compound	symmetry	system	method	remark	result	experiment
Y2PdAs2(10-10) surface	P6_3mc, no. 186	14.7 Å film	r²SCAN	-	density of states within about 0.2 eV of the Fermi energy 0.205 states/eV per atom	-
Ga7Al	Fm-3m, no. 225	-	LDA	-	density of states within about 0.2 eV of the Fermi energy 0.390 states/eV per atom	-
Cu5Al2	I4/mmm, no. 139	at 2.5 GPa	LDA	-	density of states within about 0.2 eV of the Fermi energy 0.258 states/eV per atom	-
Y2PdAg	P4/mmm, no. 123	-	LDA+U+SOC	doubtful	density of states within about 0.2 eV of the Fermi energy 0.713 states/eV per atom	-
TaNb2C	P63/mmc	-	optB88-vdW	-	density of states within about 0.2 eV of the Fermi energy 0.952 states/eV per atom	-
HfTiZn4Al2	P-6m2, no. 187	-	GGA-PBEsol	-	density of states within about 0.2 eV of the Fermi energy 0.682 states/eV per atom; Hill shear modulus 41.09 GPa; Hill-averaged Young's modulus 109.5 GPa; elastic stiffness c11 164.2 GPa; elastic stiffness c12 98.70 GPa; elastic stiffness c13 73.63 GPa	-
MoAu3Ni	C2/c, no. 15	on the lattice of MoPt3Ni	optPBE-vdW	-	density of states within about 0.2 eV of the Fermi energy 0.934 states/eV per atom	-
ZrMo4	-	slab model of the (100) surface, about 7 Å thick ({210} on the underlying cubic axes)	GGA-PBEsol	-	density of states within about 0.2 eV of the Fermi energy 0.919 states/eV per atom	-
VFeCoGa	F-43m, no. 216	+0.8% uniaxial strain along [001]	WC	-	density of states within about 0.2 eV of the Fermi energy 0.803 states/eV per atom; average band velocity magnitude at E_F 1.478 10⁵ m/s; spin polarization around the Fermi energy 82.83 %; maximum local spin moment 0.554 μ_B	-
Ti2TaVC4	R-3m, no. 166	-	HSE06	-	density of states within about 0.2 eV of the Fermi energy 0.240 states/eV per atom	-
TiIr	Cmmm, no. 65	+0.75% biaxial strain in the (001) plane	GAM	-	density of states within about 0.2 eV of the Fermi energy 0.865 states/eV per atom; average band velocity magnitude at E_F 3.556 10⁵ m/s; strain-induced change in total energy 1.337 meV per atom; average in-plane normal stress (+ tensile, − compressive) 3.255 GPa	-
TaNb2C3	P4/nmm	(100) surface, 9.4 Å film	SG4	-	density of states within about 0.2 eV of the Fermi energy 0.351 states/eV per atom	-
Ta8Cr(110) surface	I4/mmm, no. 139	13.8 Å film	r²SCAN	-	density of states within about 0.2 eV of the Fermi energy 1.240 states/eV per atom	-
La2PtAu	R3m	-	LAK	-	density of states within about 0.2 eV of the Fermi energy 0.717 states/eV per atom; average band velocity magnitude at E_F 3.109 10⁵ m/s	-
TaTi3C2Ge2	Pmm2	-	rSCAN	-	density of states within about 0.2 eV of the Fermi energy 0.531 states/eV per atom	-
Ta2Ir3Co3	P-6m2	-	r²SCAN	-	density of states within about 0.2 eV of the Fermi energy 0.683 states/eV per atom	-
TaSi	P2_13, no. 198	-	r²SCAN	-	density of states within about 0.2 eV of the Fermi energy 0.287 states/eV per atom; Hill shear modulus 106.3 GPa; Hill-averaged Young's modulus 271.5 GPa; elastic stiffness c11 376.4 GPa; elastic stiffness c12 116.3 GPa; elastic stiffness c44 92.85 GPa	-
La2Ir3NiP4	P-4m2	+3.6% shear strain between [110] and [001]	HSE06	doubtful: the cells may differ in a second way, such as a distortion that only some of them made, so their differences needn't come from the stated change	density of states within about 0.2 eV of the Fermi energy 0.337 states/eV per atom	-
Ta7Fe	Im-3m	-	GGA-PBEsol	-	density of states within about 0.2 eV of the Fermi energy 1.182 states/eV per atom	-
B2 VRu	Pm-3m, no. 221	+1.5% uniaxial strain along [111]	GGA-PBEsol	-	density of states within about 0.2 eV of the Fermi energy 1.610 states/eV per atom; average band velocity magnitude at E_F 3.014 10⁵ m/s; strain-induced change in total energy 2.490 meV per atom; uniaxial stress (tension positive) 4.106 GPa	-
tantalum	Im-3m, no. 229	-1.5% biaxial strain in the (111) plane, other dimensions held	r²SCAN	-	density of states within about 0.2 eV of the Fermi energy 1.245 states/eV per atom; average band velocity magnitude at E_F 6.317 10⁵ m/s; intraband plasma frequency ω_p (isotropic average) 9.141 eV; intraband plasma energy for polarisation parallel to the basal plane 9.147 eV; free-carrier plasma energy in the c direction 9.130 eV; (ρλ)_avg over directions 4.207 10⁻¹⁶ Ω m²	unstrained Ta (Im-3m): plasma energy 6.2 eV, plasma energy 7.2 eV (295 K, Drude fit)
BaAu2Sn	R-3m, no. 166	-	GGA-PBEsol	-	density of states within about 0.2 eV of the Fermi energy 0.450 states/eV per atom; average band velocity magnitude at E_F 6.584 10⁵ m/s; Hill shear modulus 18.71 GPa; Hill-averaged Young's modulus 50.07 GPa; elastic stiffness c11 86.70 GPa; elastic stiffness c12 44.93 GPa	-
GeBi2Se2Te2	R-3m, no. 166	-	MS-B86bl	-	density of states within about 0.2 eV of the Fermi energy 0.415 states/eV per atom	-
Zr3Au2In	P4/mmm, no. 123	-	MS2	-	density of states within about 0.2 eV of the Fermi energy 0.852 states/eV per atom	-